Computed values

Cs2AgBiCl6 double perovskite
functional: r2SCANh
computed least direct gap: 3.87 eV
density: 4.18 g/cm³

IrAu3Be2 (P4/mmm)
functional: DFT (r2SCAN)
shear modulus: 50 GPa
Young's modulus: 136 GPa

V4Al (I4/mmm)
functional: DFT (r2SCAN)
net moment: 0.00 μB per atom

hexagonal La2O2S, biaxially strained by +2.4% in the (0001) plane, cell otherwise fixed
functional: DFT-PBEsol
hole mass (harmonic mean over directions): 1.724 m_e
energy relative to the unstrained cell: 16.23 meV/atom
mean in-plane stress, positive in tension: 5.327 GPa

monoclinic Fe2TeO6 (P21, #4)
functional: r2SCAN+U+rVV10
net moment: 0.00 μB per atom

tetragonal Rb2GeTe5 (I4/mcm, #140)
functional: hybrid DFT (HSE06)
computed band gap: 0.76 eV

D019 Fe3Ge (P63/mmc)
functional: DFT (r2SCAN)
net moment: 1.91 μB per atom
experimental value: saturation moment per atom 1.637 μB (hexagonal DO19, 5 K, VSM magnetometry)

tetragonal IrCu (P4/mmm, #123)
functional: MS2
density of states within about 0.2 eV of the Fermi level: 1.473 states/eV per atom
mean Fermi velocity: 3.487 10⁵ m/s